We ran AM05 on Mn2FeAl in P4/mmm and found that its computed energy band gap is 0.00 eV.
When Al3BP3As in Pmm2 (-1% biaxial strain in the (001) plane) is calculated with GGA-PBEsol, the computed energy band gap is 0.35 eV.
When Ca2Cu4GaSn3 in P-4m2 is calculated with r²SCAN, the computed energy band gap is 0.00 eV.
When C14H14S2 in P2_1 is calculated with HSE, the computed energy band gap is 4.56 eV.
We ran GGA-PBEsol on Cu6In2SnSb in Pmm2 and found that its computed energy band gap is 0.00 eV.
When ordered Mg0.75Cd0.25O in R-3m is calculated with HSE, the computed energy band gap is 3.88 eV.
We ran HSE on Cu2GaTeSe2 in Cc and found that its computed energy band gap is 0.00 eV.
When BeO in P6_3/m is calculated with DD-RSH-CAM, the computed energy band gap is 10.71 eV. Experiment gives BeO (P63mc) a band gap of 10.5 eV (300 K, average over anisotropy).
When HfGeTe4 in Cmc2_1 is calculated with HSE, the computed energy band gap is 0.78 eV. As measured, it has a band gap of 0.6 eV (UV-vis-NIR absorption).
We ran HSE12s on BaSc2Zn2 in Cmmm and found that its computed energy band gap is 0.00 eV.
When BaAg3P in Cmcm (no spin) is calculated with r²SCAN, the computed energy band gap is 0.00 eV.
We ran HSE on CdBe4S3Te2 in Imm2 (+3.38% shear strain between [001] and [100]) and found that its computed energy band gap is 1.58 eV.